AM05 predicts that ZnGa2Se4 [P-42m] (remark: without LO-TO splitting) has a top optical phonon of 267 cm⁻¹. Measurements on ZnGa2Se4 (alloy, I-42m) find a highest zone-centre phonon of 260.4 cm⁻¹ (room-temperature Raman).

r2SCAN predicts that β-LaNiSb3 has a mean Bader basin volume (La) of 23.0 Å³, a mean Bader basin volume (Ni) of 13.9 Å³ and a mean Bader basin volume (Sb) of 29.4 Å³.

r2SCAN+rVV10 predicts that BaSrMgAs2 [Cmc21] has a bulk modulus of 41 GPa.

r2SCAN gives Cu2ZnSiSe2S2 [C2] an elastic constant (C46) of 0.8 GPa.